DFT results

Compound; Space group; System; measured; Theory; Remark; Result
Fe3Pt2Ni(110); P4/mmm, No. 123; d_slab = 5.6 Å; -; DFT-PBEsol; -; "average DOS within approximately ±0.2 eV of the Fermi level 1.040 states/eV per atom; spin polarisation near the Fermi level -53.06 %; maximum local spin moment 3.216 Bohr magnetons"
Ni4CuAgAl6; C2/m, No. 12; -; -; DFT-r2SCAN; -; lowest zone-center optical phonon frequency (negative if imaginary) 71.46 cm-1
Zr4ZnAl; I422, No. 97; -; -; DFT-r2SCAN; -; "bare Drude plasma energy 2.86 eV; lowest unscreened intraband plasma energy over electric-field directions 2.29 eV; lowest plasmon energy 16.41 eV; −ε′/ε″ (633 nm) 0.04; solar absorptance αs (opaque) 37 %; luminous transmittance of a 10 nm thick film 17 %"
TlMnIO6; P312, No. 149; -; -; DFT-r2SCAN; -; Weiss temperature -31 K
(Ba0.25Sr0.75)2In2O5; Ima2, No. 46; chemically disordered alloy; -; DFT-HSE06; -; "computed fundamental gap including spin–orbit effects 2.29 eV; computed Eg^dir 2.29 eV; computed Eg bowing factor -0.10 eV"
RbCeTeS; R3m, No. 160; -; -; r2SCAN+rVV10; -; "ΔE_hull 28 meV per atom; cohesive energy per atom 4.56 eV atom⁻¹; density ρ 4.66 g/cm^3; SOC-corrected formation energy -1.864 eV atom⁻¹"
PtRhTe3; R-3m; -; -; r2SCAN+rVV10; -; "ε2 at 0.5 eV excluding the intraband (Drude) term 66; ε2 at 0.75 eV excluding the intraband (Drude) term 38; ε2 at 1 eV excluding the intraband (Drude) term 22; ε2 at 1.25 eV excluding the intraband (Drude) term 19; ε2 at 1.5 eV excluding the intraband (Drude) term 20; ε2 at 2 eV excluding the intraband (Drude) term 19"
CaZnAs; C2/m, No. 12; holes; -; HSE06 with spin–orbit coupling; -; "thermopower at 900 K for a doping level of 1e+18 cm⁻³ 290 uV/K; thermopower at 900 K for a doping level of 1e+19 cm⁻³ 406 uV/K; thermopower at 900 K for a doping level of 1e+20 cm⁻³ 224 uV/K; thermopower at 900 K for a doping level of 1e+21 cm⁻³ 77 uV/K"
WMo4Al; P-1, No. 2; -; -; DFT-PBEsol; -; Debye temperature (elastic) 437.1 K
NiAl(110) on top of rock salt-structured NaF(001); -; -; -; r2SCAN+rVV10; this method failed a lab check: a work of adhesion's change between two substrates; "work of interfacial separation per unit area 0.42 J/m²; Wad (capped at 2γ_metal) 0.42 J/m²; contact angle θ 142 °"
EuC2O2N2; R3c, No. 161; -; volume = 12.14 Å³/atom (293 K, diffraction); DFT-r2SCAN; -; atomic volume 11.9 Å^3/atom
Sr6La2Al4O15; C2, No. 5; -; -; DFT-HSE06; -; atomic volume 15.3 Å^3/atom
Sr2Pd4AlSn3; P-4m2, No. 115; -; -; DFT-r2SCAN; -; "spectral width of the indefinite-permittivity range 0.00 eV; mean imaginary part of the interband dielectric function from 800 to 2500 nm 33"
TaMo4; I4/mmm, No. 139; -; -; DFT-r2SCAN; -; "shear modulus G 122 GPa; elastic modulus 316 GPa; Poisson's ratio 0.30; density ρ 11.7 g/cm^3; bulk modulus under hydrostatic loading 261 GPa; elastic anisotropy index Aᵁ 0.23"
Mn2CoAl; F-43m, No. 216; -; -; DFT-r2SCAN; -; "occupation n_3d per Mn atom 5.7; occupied Mn 3d band centre relative to EF -3.05 eV; occupation n_3d per Co atom 7.9; occupied Co 3d band centre relative to EF -2.38 eV; occupation n_3p per Al atom 2.8; occupied Al 3p band centre relative to EF -3.71 eV"
CuInHfTe3; Cmcm; -; -; r2SCAN+rVV10; -; "ΔE_hull 70 meV per atom; cohesive energy per atom 4.06 eV atom⁻¹; density ρ 7.61 g/cm^3; SOC-corrected formation energy -0.557 eV atom⁻¹"